Simulation summary

r2SCAN with HSE06 band edges run on MgZn3Se4 (P-43m), interstitial H finished: trap level E_t − E_v (+1/−1) = 1.73 eV, trap depth E_c − E_t (+1/−1) = 0.90 eV
r2SCAN with HSE06 band edges run on ordered Hf0.75Zr0.25O2 (#2), Zr_{i} defect (remark: further charges may be stable) finished: trap level E_t − E_v (+1/0) = 4.22 eV, trap depth E_c − E_t (+1/0) = 1.29 eV, trap level E_t − E_v (0/−2) = 5.12 eV, trap depth E_c − E_t (0/−2) = 0.39 eV
r2SCAN run on TaRu2 (#62) finished: electronic density of states at the Fermi level N(E_F) = 0.62 per eV per atom
r2SCAN run on CaCu2ZnSi (#44) finished: partial DOS of Ca 3d states at E_F per eV and Ca atom = 0.45, partial DOS of Cu 3d states at E_F per eV and Cu atom = 0.11, partial DOS of Zn 3d states at E_F per eV and Zn atom = 0.013, partial DOS of Si 3p states at E_F per eV and Si atom = 0.54
r2SCAN run on MnFe3PtNi3 (P-4m2) finished: D(E) averaged from about 0.2 eV below to about 0.2 eV above E_F = 0.606 states/eV per atom, spin polarization around the Fermi energy = 27.96 %, max. atomic spin moment m_s = 3.646 μ_B
r2SCAN run on CsSbClF3 (I-42m) finished: frequency ω of the strongest infrared-active mode = 459 1/cm, IR intensity of the most intense mode = 623 km/mol, total infrared absorption intensity = 1604 km/mol, frequency of the highest polar LO mode = 573 1/cm
r2SCAN+U run on KLiNpBr6 (P-31c) finished: depth of the other spin channel's band edge below the valence band maximum = 0.24 eV, onset of opposite-spin states above the bottom of the conduction band = 0.80 eV
r2SCAN run on CoNi2Ga3 (P4/mmm), (101) surface, 10.7 Å film finished: specific surface energy = 1.8 J m-2
r2SCAN with HSE06 band edges run on Al2AsP (P-4m2), P vacancy (remark: further charges may be stable) finished: trap level E_t − E_v (+3/+1) = 0.35 eV, trap depth E_c − E_t (+3/+1) = 1.57 eV, trap level E_t − E_v (+1/0) = 1.51 eV, trap depth E_c − E_t (+1/0) = 0.41 eV, trap level E_t − E_v (0/−1) = 1.61 eV, trap depth E_c − E_t (0/−1) = 0.31 eV
PBEsol run on ScZrRh6 (#123) finished: atomic volume = 15 Å3/atom
r2SCAN+rVV10 with HSE06 band edges run on orthorhombic Gd3NbO7(100) grown on rhombohedral ZnTiO3(10-14) (remark: 4f levels left out) finished: E_v(Gd3NbO7) - E_v(ZnTiO3) = 1.00 eV, E_c(Gd3NbO7) - E_c(ZnTiO3) = 0.50 eV
BLYP run on CaO2 (calcium peroxide) (#33), -3% equibiaxial strain in (001) finished: E_strained − E_unstrained = 11.66 meV atom⁻¹, average in-plane stress (σ_xx + σ_yy)/2 (tensile > 0) = -4.768 GPa
r2SCAN+U run on CuFeInO4 (Cm) finished: magnetic moment = 0.0 μB per atom
r2SCAN+rVV10 run on NpSe4Cl6 (#2) finished: electron effective mass m_n* (density of states) = 5.5 mₑ, effective density of states for electrons at T = 300 K = 3.2e+20 per cm³, splitting between the lowest CB and the next like-spin CB = 0.88 eV, energy of the opposite-spin conduction band minimum above the CBM = 0.02 eV, hole eff. mass = 12 mₑ, hole DOS effective mass = 6.5 mₑ
r2SCAN run on Y9Al3O2(0001) slab (#164), Y3Al-terminated, with O beneath finished: tensile surface stress τ averaged over in-plane directions = 1.2 N/m
HSE06 run on delafossite copper scandium oxide(11-20) slab (#166), CuScO2-terminated, with CuScO2 beneath, from the bulk band edges finished: surface ionization potential (IP) = 4.8 eV
PBEsol run on SrCu2Se2 (#164) (remark: without LO-TO splitting) finished: highest Γ-point phonon frequency = 190 1/cm
r2SCAN run on Mg5CdO6 (#164) finished: lowest zone-center optical phonon frequency (negative if imaginary) = 88.92 1/cm, directionally averaged lattice thermal conductivity κ_L at 300 K = 13.64 W/m-K, κ_lat ⊥ c at 300 K = 16.82 W/m-K, c-axis lattice thermal conductivity at 300 K = 7.295 W/m-K, orientation-averaged phonon thermal conductivity at 300 K for isotopically pure material = 14.42 W/m-K
HSE06 run on Ni2Pt (P1) finished: calculated energy gap = 0.0 eV
HSE06 run on Rb2AuO2 (#139) finished: largest sphere-integrated O moment magnitude = 0.34 μ_B, largest sphere-integrated Au moment magnitude = 0.24 μ_B
TM run on TaV2Co5 (#139) finished: D(E) averaged from about 0.2 eV below to about 0.2 eV above E_F = 0.944 states/eV per atom
PBEsol run on Zr3Ti3CuSe2 (#189) finished: lowest zone-center optical phonon frequency (negative if imaginary) = 130.6 1/cm, phonon-limited basal-plane resistivity at 300 K = 132.1 μΩ-cm, c-axis electron-phonon resistivity at 300 K = 20.64 μΩ-cm, e-ph coupling constant = 0.242, electron mean free path λ (300 K) = 5.535 nm
WC run on Ca2PdZn4Si3 (#115), Cd_{Ca} defect, 1 of 8 replaced (remark: doubtful: it includes the strain energy of another functional's geometry) finished: energy of substitution = 2.5 eV
r2SCAN run on chalcopyrite silver gallium sulfide (#122), uniaxially strained by +1.2% along [110] finished: atomic volume = 22 Å3/atom; vs experiment: unstrained AgGaS2 (I-42d): volume = 21.15 Å³/atom (diffraction)